Reported measurements

formula & method & cell volume [Å³] \\
\hline
Fe3B7IO13 (Pca21, Z = 4, diffraction) & experiment & 915.6 \\
Ba8Ca8Tl7Cu12O39 (I4/mmm, Z = 2, diffraction) & experiment & 2046 \\
U3Si2C2 (I4/mmm, 14 atoms per cell, single crystal, X-ray diffraction) & experiment & 241.1 \\
Cs2Mn3C12O18 (P6/mmm, Z = 1, 293 K, diffraction) & experiment & 372.2 \\
SrLaCuSe3 (Pnma, 24 atoms per cell) & experiment & 600.1 \\
Sb2H4AuF16 (P-1, Z = 1, diffraction) & experiment & 297.3 \\
C21H21Br4N3O6Zn2 (R3, hexagonal axes, Z = 6, 293 K, diffraction) & experiment & 4717 \\
MnO2 (pyrolusite, P42/mnm, 6 atoms per cell, powder, XRD) & experiment & 54.68 \\
BaV2Ni2O8 (R-3, hexagonal axes, Z = 3, diffraction) & experiment & 489.4 \\
Sr (β, hcp (A3), P63/mmc, 2 atoms per cell, 521 K) & experiment & 114.2 \\
BN (hexagonal (h-BN), P63/mmc, 4 atoms per cell) & experiment & 36.16 \\
CsFeS2 (Immm, 16 atoms per cell, diffraction) & experiment & 460.6 \\